formula  symmetry  case  method  remark  result  measured
Fm-3m ScS(100) on P42/mnm SnO2(100)  -  -  r²SCAN+rVV10  -  shortest distance across the interface 1.84 Å; interface dipole -3.08 eV  -
cuprite-type Ag2O  -  europium substitutional on silver  r²SCAN with HSE06 band edges  further charges may be stable  ZPL position for electron capture by a center of charge +2 0.96 eV; d_FC (electron capture, initial charge state +2) 0.08 eV; PL peak position for radiative electron capture by the +2 charge state 0.88 eV; PL band width W(300 K) for electron capture by the +2 state 0.15 eV  -
Zn4AuAg2  Cmmm  -  DFT (r2SCAN)  -  electronic DOS at the Fermi energy 0.25 per eV per atom  -
ordered Rb0.5K0.5TlBr2  P2/m  -  r²SCAN+rVV10  -  Rb-site V_zz -0.39 ×10²¹ V/m²; EFG asymmetry (Rb) 0.96; Rb quadrupolar coupling constant C_Q (absolute value) 1.26 MHz; maximum rubidium nuclear quadrupole resonance (NQR) frequency 0.720 MHz; K-site V_zz 0.186 ×10²¹ V/m²; EFG asymmetry (K) 0.83  -
W2Gd2O9  P-1  -  DFT (r2SCAN)  -  net spin moment 0.00 μB/atom  -
Rh2SnBi  P-6m2  -  DFT (r2SCAN)  -  resistivity × MFP, worst axis 16.0 ×10⁻¹⁶ Ω m²  -
amorphous 44.9Nb2O5-29TiO2-10.1SiO2-15.9TeO2 (mol%)  -  -  r²SCAN+rVV10  a learned potential made the glass  ρ 4.30 g cm⁻³  -
Mn15O20Br6  Fm-3m  for T = 300 K  r²SCAN+U  These force constants put the top of the spectrum at 667 cm⁻¹, where frozen waves give 708, so the fit is doubtful  50% quantile of the κ_L-weighted phonon frequency distribution 57 cm-1; 90% quantile of the κ_L-weighted phonon frequency distribution 173 cm-1  -
FeRh4In3  P4/mmm  -  DFT (r2SCAN)  metallic, and in good metals electrons carry most of the heat  K/μ 2.54; compressional wave velocity 5.06 km s⁻¹; shear sound velocity 2.57 km s⁻¹; Debye-averaged speed of sound 2.88 km s⁻¹; Debye temperature T_D 343 K; theoretical minimum κ_L 0.91 W/m·K  -
MoAs  P-6m2  -  DFT (r2SCAN)  -  Im ε_inter at ħω = 0.5 eV 4.2; Im ε_inter at ħω = 0.75 eV 9.7; Im ε_inter at ħω = 1 eV 9.7; Im ε_inter at ħω = 1.25 eV 10; Im ε_inter at ħω = 1.5 eV 13; Im ε_inter at ħω = 2 eV 16  -
KSr(CO3)F  P-6m2  holes  r²SCAN + spin-orbit coupling  -  Seebeck coefficient at 300 K and a carrier concentration of 1e+18 cm⁻³ 663 μV K⁻¹; Seebeck coefficient at 300 K and a carrier concentration of 1e+19 cm⁻³ 465 μV K⁻¹; Seebeck coefficient at 300 K and a carrier concentration of 1e+20 cm⁻³ 267 μV K⁻¹; Seebeck coefficient at 300 K and a carrier concentration of 1e+21 cm⁻³ 80 μV K⁻¹  -
Mg4NiBi  C2/c  -  DFT (r2SCAN)  -  NN Mg–Ni separation 2.55 Å; NN Mg–Bi separation 3.03 Å  -
Cr2(SO4)3  R-3  at 600 K  r²SCAN+U  -  third- to second-order force ratio F_3/F_2 in percent at classical thermal displacements 19  -
V2ZrCaO8  I-4m2  for T = 600 K  DFT (r2SCAN)  -  third- to second-order force ratio F_3/F_2 in percent at classical thermal displacements 19; 100 × τ_4ph⁻¹/τ_total⁻¹ for heat-carrying modes 18; percentage of κ_lat carried by phonon coherences 27  -
GaZn2Y6  Immm  -  DFT (r2SCAN)  -  reflectivity for light of wavelength 450 nm 50 %; reflectivity for light of wavelength 550 nm 53 %; reflectivity for light of wavelength 633 nm 59 %; reflectivity for light of wavelength 650 nm 59 %  -
InCmSe2  R-3m  -  r²SCAN+rVV10  -  minimum Cm–Se interatomic distance 2.92 Å; NN In–Se separation 3.27 Å  -
Al5CuNi2  R-3m  -  DFT (r2SCAN)  -  average volume per atom 14.4 Å^3/atom  -
Sn2Co21B6  Fm-3m  -  DFT (r2SCAN)  -  mass density 8.80 g cm⁻³; cohesive energy 5.01 eV/atom; DOS at the Fermi level 0.93 per eV per atom  -
ferrocolumbite (Nb2FeO6)  -  -  r²SCAN+U shifted to the HSE06 gap  -  calculated E_onset − E_g 0.16 eV; photon energy hν at the 10 per micron onset of direct absorption 2.71 eV; α_dir(589 nm) 0.00 per μm; ideal solar conversion efficiency of a 0.5 micron thick PV cell without phonon-assisted absorption 11.3 %  -
GaNi2Ge  P21  -  DFT (r2SCAN)  -  electronic DOS at the Fermi energy 0.42 per eV per atom  -
double perovskite NbInCa2O6  -  for T = 300 K  DFT (r2SCAN)  -  median heat-carrier MFP 37 nm; median phonon group velocity (heat-carrying modes) 3.5 km s⁻¹; median τ of heat-carrying phonons 7.2 ps  -
YLiF4  I41/a  (001) surface plane, 5.3 Å thick layer  hybrid DFT (HSE06)  -  calculated bandgap energy 8.88 eV  bulk YLiF4 (I41/a): optical gap 10.5 eV (host band transition energy)
GaMn2Ti5  I4/mmm  -  DFT (r2SCAN)  -  mass density 5.81 g cm⁻³  -
InSr5S6  C2/m  -  r²SCAN+rVV10  -  conduction-band effective mass at 8° from [101] 6.1 m_e; conduction-band effective mass along b 8.3 m_e; conduction-band effective mass at 8° from [10−1] 8.5 m_e  -
AlNi7Si2  I4/mmm  -  DFT (r2SCAN)  -  resistivity × MFP, worst axis 19.6 ×10⁻¹⁶ Ω m²  -
Cs2Pd2ThTe4  C2/m  -  r²SCAN+rVV10  -  mean energy of the filled thorium 5f states measured from the Fermi level -1.31 eV; occupation n_5s per Te atom 1.7; mean energy of the filled tellurium 5s states measured from the Fermi level -11.11 eV; occupation n_5p per Te atom 4.6; mean energy of the filled tellurium 5p states measured from the Fermi level -2.61 eV  -
ZnY2Se4  Fd-3m  yttrium antisite on the zinc site, in the growth environment that most promotes this defect  r²SCAN+rVV10 with HSE06 band edges  -  ΔH_f (E_F = E_VBM + E_g/2) -0.42 eV  -
SnInAg2S4  Pmn21  -  r²SCAN+rVV10  -  NN In–S separation 2.47 Å; NN Sn–S separation 2.51 Å; NN Ag–S separation 2.54 Å  -
TiLiF5  C2/c  oxygen substitutional on fluorine, crystallographic site 4e, x/a = 0, y/b = 0.93, z/c = 0.25  r²SCAN with HSE06 band edges  further charges may be stable  ε(+1/+2) − E_v 0.99 eV; E_c − ε(+1/+2) 5.38 eV; ε(0/+1) − E_v 1.74 eV; E_c − ε(0/+1) 4.63 eV; ε(-1/0) − E_v 2.65 eV; E_c − ε(-1/0) 3.72 eV  -
Cr3Ge/6H-SiC(0001) interface  -  -  r²SCAN with HSE06 band edges  this method failed its lab check  E_c − E_F at the interface 0.79 eV; E_F − E_v at the interface 2.12 eV  -
C7H5I2O2Re  C2/m  -  r²SCAN+rVV10  -  average electron effective mass 3.30 m_e  -
Ta2B  Fddd  -  DFT (r2SCAN)  -  average volume per atom 13.6 Å^3/atom  Ta2B (I4/mcm): volume 13.56 Å³/atom (diffraction)